Al4CaSrO8 (Imm2)
functional: r2SCAN
V/N: 12.7 Å3/atom

SnTi8Si7 (P-1)
functional: r2SCAN
V/N: 15.4 Å3/atom

Zn2Rh7Ba3 (R-3m)
functional: r2SCAN
V/N: 19.0 Å3/atom

RhMn3Ti4 (P4/mmm), -4.5% uniaxial strain along [110]
functional: MACE-MPA-0 (machine-learned potential)
V/N: 13.4 Å3/atom

Fe3O10P2 (P2_1/c)
functional: r2SCAN+U
V/N: 11.5 Å3/atom

GaNaSe2 (I-42d)
functional: PET-MAD-S 1.6 (machine-learned potential)
V/N: 26.5 Å3/atom

CoNa2F4 (Pbam)
functional: r2SCAN+U
V/N: 12.0 Å3/atom

Ga3In2Bi5 (I-4m2)
functional: PET-OMAD-S (machine-learned potential)
V/N: 34.1 Å3/atom

MgBe7S8 (C2)
functional: r2SCAN
V/N: 15.3 Å3/atom

Zn2Li3SbO6 (C2/m)
functional: HSE06
V/N: 9.6 Å3/atom

AlMn3As3 (Cm)
functional: r2SCAN+rVV10
V/N: 18.6 Å3/atom

Tl2U3Po6 (C2/m)
functional: r2SCAN+rVV10
V/N: 39.5 Å3/atom

AlGaNSb (Cm), Cm order with 58% unlike pairs
functional: PBEsol
V/N: 18.1 Å3/atom

Sr2AlTaO6 (C2/m)
functional: OFR2
V/N: 11.8 Å3/atom

ZnAuPtPd (P4mm)
functional: r2SCAN
V/N: 15.1 Å3/atom

Rb3Zr2I7 (C2/c)
functional: PBEsol
V/N: 39.6 Å3/atom

BiRh4P3S4 (R3)
functional: PBEsol
V/N: 15.9 Å3/atom

Ga3InP2Sb2 (P-4m2)
functional: r2SCAN
V/N: 25.6 Å3/atom

La3Cu2Cd4 (C2/m)
functional: PBEsol
V/N: 23.5 Å3/atom

CdCl2-type manganese chloride
functional: r2SCAN0
V/N: 24.1 Å3/atom

fct PtCo
functional: EAM (force field)
V/N: 12.9 Å3/atom
expt.: volume 13.34 Å³/atom (diffraction)

Zn7Ga5 (C2/m)
functional: r2SCAN
V/N: 15.9 Å3/atom

CH3SnNO (Pnma)
functional: rVV10
V/N: 13.6 Å3/atom

CdPb2S3 (I4/mmm)
functional: PBEsol
V/N: 24.0 Å3/atom

SnFeBa (P-1)
functional: r2SCAN
V/N: 30.8 Å3/atom

PuRbSe4 (P4/nbm)
functional: r2SCAN+rVV10
V/N: 28.5 Å3/atom

AuZn3 (P63/mmc)
functional: r2SCAN
V/N: 14.8 Å3/atom
expt.: AuZn3 (Pm-3n): volume 15.43 Å³/atom (diffraction)

Rh3Co4Pt (Pmm2)
functional: r2SCAN
V/N: 12.8 Å3/atom

Ni3Cu2S4 (P2_1/c), no spin
functional: r2SCAN+rVV10
V/N: 14.4 Å3/atom

HfLaBa2O6 (C2/m)
functional: r2SCAN
V/N: 16.7 Å3/atom

GaPdMg (P-6m2)
functional: PET-OMat-S (machine-learned potential)
V/N: 16.8 Å3/atom

ZrTaSi2As2 (P4mm)
functional: r2SCAN
V/N: 17.1 Å3/atom